Task: estimate the r2SCAN with spin–orbit coupling result for Ni3Pd5 (P4/mmm).
Answer: spin part of the magnetisation 0.49 T

Q: What does r2SCAN with spin–orbit coupling give for CoInTaS₃ (P2₁/m)?
A: The spin part of the magnetisation is 0.12 T.

Q: What does r2SCAN with spin–orbit coupling give for V₂CrRu₃ (Cmmm)?
A: The spin part of the magnetisation is 0.54 T.

Task: estimate the r2SCAN with spin–orbit coupling result for Y₂VZnN (P4/mmm).
Answer: spin part of the magnetisation 0.29 T

Q: What does r2SCAN with spin–orbit coupling give for TiMn4Al3 (P4/mmm)?
A: The spin part of the magnetisation is 1.14 T.

Q: What does r2SCAN with spin–orbit coupling give for MnH₂Br₆ (C2/c)?
A: The spin part of the magnetisation is 0.15 T.

Task: estimate the r2SCAN with spin–orbit coupling result for cobalt ditelluride (CoTe₂) (Pa3̄).
Answer: spin part of the magnetisation 0.17 T

Q: What does r2SCAN with spin–orbit coupling give for Co₂RhPd (P4/mmm)?
A: The spin part of the magnetisation is 1.24 T.

Q: What does r2SCAN with spin–orbit coupling give for MnInAlF₆ (P312)?
A: The spin part of the magnetisation is 0.40 T.

Q: What does r2SCAN with spin–orbit coupling give for rhombohedral Y2Fe17 (R-3m)?
A: The spin part of the magnetisation is 1.92 T.
In experiments on Y2Fe17 (R-3m), the saturation moment per atom is 1.768 μB (powder, 4.2 K, vibrating sample magnetometer).

Task: estimate the r2SCAN with spin–orbit coupling result for Co5Ni5Pt2 (C2/m).
Answer: spin part of the magnetisation 1.17 T

Q: What does r2SCAN with spin–orbit coupling give for MnTiO₄ (I4̄m2)?
A: The spin part of the magnetisation is 0.53 T.